| compound | space group | case | theory | remark | volume per atom [Å^3/atom] | measured |
|---|---|---|---|---|---|---|
| silver zinc vanadium oxide AgZnVO₄ | I-4 | +1.6% biaxial strain parallel to (100) | r2SCAN+rVV10 | - | 15.1 | - |
| SrAgZn | Pnma | - | DFT (r2SCAN) | - | 24.5 | - |
| ScAlTeO6 | P312 | - | DFT (r2SCAN) | - | 10.8 | - |
| In3P2As | C2/m | - | GFN1-xTB (tight binding) | - | 27.9 | - |
| intermetallic Co₆Pt₁₂Cu | R-3 | - | DFT (r2SCAN) | - | 14.0 | - |
| sodium strontium antimonide NaSrSb | F-43m | - | DFT-PBEsol | - | 36.1 | - |
| LaY₀.₅Ti₀.₅O₃ | Pnma | random alloy | r2SCAN+U | - | 14.0 | - |
| Sc2MoO6 | P321 | - | DFT (r2SCAN) | - | 11.6 | - |
| mercury beryllium telluride Hg₃Be₂Te₅ | R-3m | - | DFT-PBEsol | - | 23.8 | - |
| calcium yttrium selenide CaYSe₂ | P4/mmm | - | DFT (r2SCAN) | - | 24.7 | - |
| barium chromium fluoride Ba₂CrF₆ | Cmce | - | r2SCAN+U | - | 15.7 | - |
| praseodymium gallium telluride Pr₃GaTe₂ | Fddd | - | r2SCAN+rVV10 | - | 31.6 | - |
| tin bromide SnBr₂ | C2/m | at a pressure of 6 GPa | rVV10 | - | 27.2 | - |
| ZrMoCN | R3m | at a pressure of 12 GPa | PET-MAD-S 1.6 (machine-learned potential) | - | 10.9 | - |
| Po₄S₅O₃ | P-43m | - | DFT (r2SCAN) | - | 20.4 | - |
| Na₂LiH₃I₂ClBr₃ | P1 | - | DFT-PBEsol | - | 28.1 | - |
| Pd3In2 | P-3m1 | - | DFT (r2SCAN) | - | 19.0 | - |
| CrZrCN | R3m | - | hybrid DFT (HSE06) | not the ground state | 10.9 | - |
| orthorhombic CoSe₂ | Pnnm | - | DFT (LDA) | - | 16.0 | CoSe2 (Pa-3): volume = 16.76 Å³/atom (diffraction) |
| intermetallic Ti₃Mg₂ | R-3m | - | TM | - | 18.4 | - |
| KFeH₄P₄O₁₄ | P-1 | - | r2SCAN+U+rVV10 | - | 11.2 | - |
| copper zirconium telluride Cu₃ZrTe₄ | P-43m | - | r2SCAN+rVV10 | - | 26.1 | - |
| W4Nb | P-1 | - | PET-OMat-S (machine-learned potential) | - | 16.5 | - |
| scandium niobium silicide ScNbSi | P4/nmm | - | optB88-vdW | - | 18.6 | - |
| epsilon-Cu₃Sn | Pmmn | -1.2% strain applied along the [010] axis | DFT (r2SCAN) | - | 14.0 | unstrained Cu3Sn (Pmmn): volume = 14.05 Å³/atom (diffraction) |
| ordered Ba₀.₅Ca₀.₅Mg₀.₇₅Cd₀.₂₅ | Fmmm | 1/1 superlattice | r2SCAN+SOC | - | 35.3 | - |
| silver chromium oxide Ag₂Cr₂O₇ | P-1 | - | DFT (r2SCAN) | - | 13.3 | volume = 13.74 Å³/atom (diffraction) |
| CaLa2Nb2O9 | I4/mmm | - | hybrid DFT (HSE06) | - | 13.7 | - |
| manganese boride MnB₂ | Immm | - | DFT (r2SCAN) | - | 7.3 | MnB2 (P6/mmm): volume = 7.93 Å³/atom (diffraction) |
| CoSnSi | F-43m | - | MACE-MPA-0 (machine-learned potential) | - | 16.2 | - |
| Ti3GeC2 | P63/mmc | - | r2SCANh | - | 12.2 | - |
| ordered SnZn₀.₅Cd₀.₅Te₂ | P3m1 | 1/1 superlattice | DFT (LDA) | - | 32.6 | - |